When orthorhombic copper metasilicate (CuSiO3) in Pmma (+3% [010] uniaxial strain) is calculated with rev-vdW-DF2+U (remark: not the ground state), the theoretical electronic band gap is 1.95 eV. Experiment gives unstrained CuSiO3 (dehydrated dioptase, R-3) a band gap of 3.52 eV (powder, 300 K, UV-VIS reflectance).
When orthorhombic SiSSe in P222_1 is calculated with rev-vdW-DF2, the theoretical electronic band gap is 1.21 eV.
We ran LDA on Ti2ZnN MAX phase and found that its theoretical electronic band gap is 0.00 eV.
When Ba2LaTaO6 in R-3 (-1% biaxial strain in the (0001) plane) is calculated with r2SCAN, the theoretical electronic band gap is 4.27 eV.
We ran rev-vdW-DF2 on monoclinic BiSbTe5 in Cm and found that its theoretical electronic band gap is 0.20 eV.
When monoclinic CaGe3Se4 in Cm is calculated with B3LYP, the theoretical electronic band gap is 1.99 eV.
We ran HISS on monoclinic CdSn2I6 in C2/m (+1% [100] uniaxial strain) and found that its theoretical electronic band gap is 2.47 eV.
When the (110) facet of tetragonal LaY3Ag2 in P4/mmm (10.1-Å-thick slab) is calculated with r2SCAN, the theoretical electronic band gap is 0.00 eV.
When rhombohedral Sr3CoScO6 in R-3c is calculated with HSE06, the theoretical electronic band gap is 4.60 eV.
We ran HSE06 on monoclinic KNp2Br6 in C2/m and found that its theoretical electronic band gap is 1.20 eV.
We ran r2SCAN+rVV10 on BaPtBi in P63/mmc and found that its theoretical electronic band gap is 0.00 eV.
We ran HSE12s on tetragonal CaMg2Al2 in I4/mmm and found that its theoretical electronic band gap is 0.00 eV.
We ran HSE06 on trigonal Sm2NiGeRu2O12 in P312 (remark: 4f levels left out) and found that its theoretical electronic band gap is 2.32 eV.
When La2FeCrO6 in P21/c is calculated with r2SCAN+U, the theoretical electronic band gap is 2.01 eV.
When Tl3PaBr7 in Cm is calculated with HSE06, the theoretical electronic band gap is 3.10 eV.
When LaGdAl2O6 in R32 is calculated with HSE06, the theoretical electronic band gap is 5.87 eV.
When monoclinic Tl3TbBi2Se6 in C2/m is calculated with HSE06 (remark: 4f levels left out), the theoretical electronic band gap is 1.20 eV.
We ran LDA+SOC on tetragonal HfTa4MoSi4 in P4/m and found that its theoretical electronic band gap is 0.00 eV.
We ran HSE06 on orthorhombic Ca3MoN3 in Cmcm and found that its theoretical electronic band gap is 0.58 eV.
We ran HSE06 on rhombohedral Sn2GeTe6 in R-3 and found that its theoretical electronic band gap is 0.00 eV.
We ran LC-ωPBE on tetragonal K2NaLiSe2 in P-4m2 and found that its theoretical electronic band gap is 8.17 eV.
We ran HSE06 on trigonal MgHg2S3 in P3m1 and found that its theoretical electronic band gap is 1.03 eV.
When tetragonal TaAg2Cu3 in P4mm (at p = 16 GPa) is calculated with HSE06, the theoretical electronic band gap is 0.00 eV.
We ran r2SCAN0 on rhombohedral Zn3In2O6 in R3m (biaxially strained by +3% in the (0001) plane, cell otherwise fixed) and found that its theoretical electronic band gap is 3.20 eV. Experiment gives unstrained Zn3In2O6 (lamellar, wurtzite-type ZnO slabs interspersed with InO3 lamella, R-3m) a band gap of 2.6 eV.